Task: estimate the r2SCAN result for 8H-CSi (external pressure of 4 GPa).
Answer: lowest zone-center optical phonon frequency (negative if imaginary) 115.2 1/cm, ⟨ε_∞⟩ 6.551, mean long-wavelength refractive index 2.559 and optical birefringence (extraordinary minus ordinary) 0.031
Experimentally, CSi (8-layer polytype, P63mc) has a size of the birefringence of 0.0377 (doped, at 584 nm, interference fringes in a prism). Experimentally, CSi (wurtzite, P63mc) at ambient pressure has a refractive index of 2.654. Experimentally, CSi (α) at ambient pressure has an electronic permittivity of 6.7 (from n squared).

Q: What does r²SCAN+U give for F5Fe3O (Pm)?
A: The total magnetic moment per atom is 0.00 μ_B/atom.

Q: What does r2SCAN give for a neutral O vacancy in tetragonal WO3 (P4/ncc) (site 4c at 0.25 0.25 0.5, O-rich)?
A: The ΔE_f is 2.50 eV.

Q: What does r2SCAN give for Al10Ge2O19 (Cmc2_1)?
A: The average volume per atom is 11.2 Å3/atom.

Q: What does r²SCAN with HSE06 band edges give for a nitrogen-on-gallium antisite defect (N_Ga) in ordered Ga0.25Al0.75N (Cm) (in the growth limit that most favours this defect)?
A: The E_f(q = +2, E_F = E_VBM) is 5.65 eV, the E_f(q = +1, E_F = E_VBM) is 6.69 eV, the E_f(q = 0, E_F = E_VBM) is 8.98 eV, the E_f(q = -1, E_F = E_VBM) is 11.56 eV, the E_f(q = -2, E_F = E_VBM) is 15.15 eV and the E_f(q = -3, E_F = E_VBM) is 19.15 eV.

Q: What does HSE06 give for Re3Pt12Cu (P4/mmm) (+3% shear strain between [001] and [100])?
A: The DOS near E_F (about ±0.4 eV) is 0.844 states/eV per atom, the ΔE vs. the undeformed cell is 5.335 meV atom⁻¹ and the tangential stress is 3.829 GPa.

Q: What does MACE-MPA-0 (machine-learned potential) give for Mg2O3Zn (P-6m2)?
A: The average volume per atom is 11.4 Å3/atom.

Q: What does r2SCAN give for Ag4Au4Ga (I4/mmm)?
A: The ε_2 at 0.5 eV excluding the intraband (Drude) term is 109, the ε_2 at 0.75 eV excluding the intraband (Drude) term is 61, the ε_2 at 1 eV excluding the intraband (Drude) term is 33, the ε_2 at 1.25 eV excluding the intraband (Drude) term is 19, the ε_2 at 1.5 eV excluding the intraband (Drude) term is 11 and the ε_2 at 2 eV excluding the intraband (Drude) term is 5.3.

Q: What does r2SCAN give for CaPdPtY (F-43m)?
A: The calculated electronic band gap is 0.00 eV.

Task: estimate the r²SCAN + SOC result for Fe3Pd4Pt (Pmma).
Answer: upper bound on (BH)_max 269 kJ/m³ and spin-only saturation magnetization μ₀M_s 1.16 T

Q: What does r²SCAN+rVV10 give for PbSe (100) with a MgCN2 (01-12) overlayer?
A: The work of separation per unit area is 0.35 J m-2, the shortest interatomic distance across the interface is 2.91 Å and the interface dipole (ID) is -0.11 eV.

Task: estimate the r²SCAN+rVV10 with HSE06 band edges result for Fm-3m ThP(100) on F-43m BN(100) (remark: this method failed a lab check: a barrier's change between two metals on one substrate).
Answer: n-type SBH 2.52 eV and p-type SBH 3.27 eV

Q: What does r2SCAN give for AlAu3Mn2 (Cmmm)?
A: The density of states at the Fermi level is 0.33 per eV per atom.

Task: estimate the HSE06 result for interstitial C in amorphous HfO2 (remark: this method failed its lab check; a learned potential made the glass).
Answer: standard deviation over sites of the +4/+3 transition level above the valence band edge 0.20 eV, standard deviation over sites of the +3/+2 transition level above the valence band edge 0.26 eV, standard deviation over sites of the +2/+1 transition level above the valence band edge 0.45 eV, standard deviation over sites of the -1/-2 transition level above the valence band edge 0.33 eV, standard deviation over sites of the -2/-3 transition level above the valence band edge 0.66 eV and standard deviation over sites of the -3/-4 transition level above the valence band edge 0.49 eV

Task: estimate the r2SCAN result for Ca2Pd2Sn (Immm).
Answer: unscreened plasma energy of the conduction electrons 4.59 eV, minimum unscreened plasma energy over polarizations 2.19 eV, energy of the lowest plasmon mode 10.83 eV, plasmonic quality factor −ε_1/ε_2 at 633 nm 0.57, total solar absorptance of an opaque surface 39 % and light transmittance τ_v of a 10 nm layer 42 %

Task: estimate the r²SCAN+rVV10 and r²SCAN result for Ba2HfSe4 (I4/mmm).
Answer: wavenumber ν̃ of the most intense IR line 242 1/cm, intensity of the strongest IR band 1052 km/mol, sum of infrared (IR) band intensities 2957 km/mol and max. polar LO freq. 283 1/cm

Task: estimate the r2SCAN result for CCoY (P4_2/mmc).
Answer: mean net atomic charge of Y from Bader analysis 1.81 e, mean net atomic charge of Co from Bader analysis -0.10 e and mean net atomic charge of C from Bader analysis -1.71 e

Q: What does r2SCAN give for Ag2LaPt2 (I4/mmm)?
A: The unscreened plasma energy of the conduction electrons is 4.37 eV, the minimum unscreened plasma energy over polarizations is 4.16 eV, the energy of the lowest plasmon mode is 8.97 eV, the total solar absorptance of an opaque surface is 47 %, the light transmittance τ_v of a 10 nm layer is 28 % and the energy width ΔE of the hyperbolic window is 0.00 eV.

Task: estimate the r²SCAN+U result for Ga2MnO4 (I-4) (temp. 300 K).
Answer: percentage ratio of third-order to harmonic forces under classical thermal sampling 18, four-phonon scattering as a percentage of all scattering of heat-carrying phonons 8 and off-diagonal contribution to lattice thermal conductivity in percent 1

Q: What does r²SCAN+rVV10 give for Bi6GeSe10 (R-3m)?
A: The electron density-of-states effective mass is 0.22 mₑ, the N_c at 300 K is 2.5e+18 cm⁻³, the energy separation between the two lowest conduction bands is 0.01 eV, the effective hole mass is 0.38 mₑ, the hole density-of-states effective mass is 0.35 mₑ and the hole effective density of states (Nv) at 300 K is 5.1e+18 cm⁻³.

Q: What does r2SCAN give for SrLaFeRuO6 (P21)?
A: The current spin polarization P (maximized over direction) is 0.00 %, the maximal altermagnetic spin-splitting energy is 0.00 eV, the mean altermagnetic band splitting is 0.000 eV and the energy of the lowest non-altermagnetic order relative to the lowest altermagnetic order is -11.1 meV per magnetic atom.

Task: estimate the r²SCAN+U result for F6FeRb2Sb (I4/mmm).
Answer: electron density-of-states effective mass 13 mₑ, N_c at 300 K 1.2e+21 cm⁻³, energy separation to the next conduction band of the same spin 1.16 eV, effective hole mass 4.5 mₑ, hole density-of-states effective mass 5.9 mₑ and hole effective density of states (Nv) at 300 K 3.6e+20 cm⁻³

Task: estimate the r²SCAN+rVV10 with HSE06 band edges result for the ZrSe2 (0001)/c-BN (110) heterojunction.
Answer: valence band offset E_v(film) − E_v(substrate) 2.32 eV and conduction band offset E_c(film) − E_c(substrate) -2.63 eV

Q: What does optB86b-vdW give for IrSr2Zn (R3m)?
A: The formation energy is -0.30 eV per atom.